As measured, UKO3 (Pm-3m) has an ordered moment of 0.2 μB (for U, roughly, at a low temperature, by neutron diffraction, on a powder). When cubic perovskite UKO3 is calculated with DFT-PBE, the largest atomic magnetic moment is 0.89 μB, the Js is 0.00 T and the ferromagnetic stabilization energy relative to the lowest competing magnetic order is -7 meV per magnetic atom.
Experiment gives unstrained SiC (cubic, F-43m) a smallest direct gap of 6.0 eV (300 K). When wurtzite SiC (biaxially strained by +0.5% in the (10-10) plane) is calculated with GFN1-xTB (tight binding), the theoretical Eg^dir is 4.175 eV.
When UWO6 (R-3) is calculated with HSE06+D3, the theoretical E_gap is 3.21 eV.
We ran DFT-PBEsol on wurtzite MgO (P63mc, hexagonal) (constrained to the ZnO lattice) and found that its average nearest-neighbor distance is 1.966 Å and its average nearest-neighbor distance at the 4-coordinate Mg site is 1.971 Å.
We ran DFT (r2SCAN) on SrIr3Al2 (P6/mmm) and found that its mass density is 11.28 g cm⁻³, its energy relative to competing phases is 105 meV atom⁻¹, its cohesive energy is 5.76 eV atom⁻¹ and its density of states at the Fermi energy is 0.54 per eV per atom.
When tetragonal Ta2Si (I4/mcm, tetragonal) is calculated with PET-OMAD-S (machine-learned potential), the bulk elastic modulus is 192 GPa.
We ran DFT-PBEsol on the rhombohedral Pt3SrBa2Sb3 (10-10) surface (R32, rhombohedral) (slab thickness = 4.5 Å) and found that its surface formation energy is 0.63 J m⁻².
We ran r2SCAN+D4 on orthorhombic Ga2Se2S (Imm2, orthorhombic) and found that its mass density is 4.61 g cm⁻³ and its energy relative to competing phases is 7 meV atom⁻¹.
When trigonal AlLi3O3 (P-31m, trigonal) is calculated with DFT (r2SCAN), the formation energy from the elements is -2.37 eV atom⁻¹.
When alpha-B6O is calculated with PET-OMat-S (machine-learned potential), the κl,avg (300 K) is 207.8 W/m-K, the lattice thermal conductivity perpendicular to the c axis at room temperature is 217.6 W/m-K, the phonon thermal conductivity along the c-axis at room temperature is 188.0 W/m-K and the average κL at room temperature (isotopically pure) is 241.3 W/m-K.
Measurements on SbOCl (P21/c) find a density of 4.31 g/cm³ (directly measured density). When SbOCl (P21/m) is calculated with r2SCAN+D4, the mass density is 4.28 g cm⁻³.
When monoclinic MnB2O4 (P21, monoclinic) (u: 5.8, double counting: following, kelvin: 600) is calculated with PBEsol+DMFT at 600 K with U = 5.8 eV, paramagnetic, the DMFT gap in the paramagnetic phase is 5.7 eV, the largest screened local moment along one axis from paramagnetic DMFT is 4.9 μB and the largest instantaneous local magnetic moment along one axis from DMFT is 4.88 μB.
When orthorhombic Ga2Cs2GeAs4 (Ibam, orthorhombic) is calculated with DFT (r2SCAN), the cell volume per atom is 29.6 Å3/atom.
When Al2TaRu3 (P4/mmm) is calculated with PET-OMat-S (machine-learned potential), the lowest zone-center optical phonon frequency (negative if imaginary) is 92.81 cm^-1.
When a nanosheet of monoclinic PtSnS2Se2 (Pm, monoclinic) (3-layer) is calculated with DFT (r2SCAN) (remark: doubtful: it includes the strain energy of another functional's geometry), the cleavage energy is -0.02 J m⁻².
We ran DFT (r2SCAN) on hexagonal Ti2MgC (P63/mmc, hexagonal) and found that its mass density is 3.54 g cm⁻³, its energy relative to competing phases is 30 meV atom⁻¹, its cohesive energy is 5.21 eV atom⁻¹ and its density of states at the Fermi energy is 0.63 per eV per atom.
We ran DFT (r2SCAN) on hexagonal Rh6CaSb4 (P-6m2, hexagonal) and found that its cell volume per atom is 18.1 Å3/atom.
We ran DFT-PBE on B2 AlCo (under 5 GPa pressure) and found that its DOS within ~0.2 eV of EF is 0.377 states/eV per atom.
When cubic PtMgTe (F-43m, cubic) is calculated with r2SCAN+rVV10, the shear modulus of elasticity is 29 GPa and the Young's modulus E is 79 GPa.
When cubic CuLi3 (Pm-3m, cubic) is calculated with DFT (r2SCAN), the DOS within ~0.4 eV of EF is 0.346 states/eV per atom.
When tetragonal NiTiSi2 (P4/mmm, tetragonal) is calculated with DFT-PBE (remark: doubtful: it includes the strain energy of another functional's geometry), the formation energy from the elements is -0.49 eV atom⁻¹.
As measured, FeSi (P213) has a band gap of 0.05 eV (B20 (ε)). When epsilon-FeSi (P213) is calculated with hybrid DFT (HSE06) (remark: doubtful: the step to a band edge, which was taken from another method's bands, may not hold here), the theoretical E_gap is 1.41 eV.
Experimentally, MgKF3 (Pm-3m) has a static permittivity of 5.98. We ran hybrid DFT (HSE06) on perovskite MgKF3 and found that its static relative permittivity is 6.6.
We ran revPBE on tetragonal Zr2CaSrO6 (P4/mmm, tetragonal) and found that its theoretical E_gap is 3.27 eV.
Experimentally, BeTe (F-43m) has a C11 of 89 GPa (film, Raman frequencies of folded acoustic phonons). When B3 BeTe is calculated with DFT-PBEsol, the hole effective mass mh* harmonically averaged over directions is 0.277 mₑ, the G_Hill is 41.33 GPa, the VRH Young's modulus is 101.2 GPa, the elastic modulus C11 is 101.6 GPa and the elastic modulus C12 is 40.85 GPa.
In the lab, C (Fd-3m) at ambient pressure shows a volume of 5.67 Å³/atom (323 K, diffraction). When cubic diamond (C) (under 6 GPa pressure) is calculated with PBE+D3(BJ), the cell volume per atom is 5.6 Å3/atom.
When hexagonal BeOs3Sc3Si2 (P-62m, hexagonal) is calculated with DFT (r2SCAN), the mass density is 9.58 g cm⁻³, the cohesive energy is 6.21 eV atom⁻¹ and the density of states at the Fermi energy is 0.669 per eV per atom.
We ran r2SCAN+rVV10 on trigonal HfPdS4 (P-3m1, trigonal) and found that its formation energy from the elements is -1.02 eV atom⁻¹.
We ran r2SCAN+rVV10 on cubic PtBaSi (P213, cubic) and found that its bulk elastic modulus is 84 GPa.
When trigonal CuSn2 (P-3m1, trigonal) is calculated with SevenNet-l3i5 (machine-learned potential) (remark: doubtful: it relaxed to a cell whose proportions differ from the given one's by over 8%), the formation energy from the elements is 0.13 eV atom⁻¹.
We ran rev-vdW-DF2 on a nanosheet of rucklidgeite (Bi2PbTe4) (2-layer) and found that its cleavage energy is 0.34 J m⁻².
In the lab, SnS (Pnma) shows an electron mass of 0.45 m_e (density-of-states, approximate). When orthorhombic SnS (Pnma, orthorhombic) is calculated with r2SCAN+rVV10, the electron effective mass m* is 0.27 mₑ.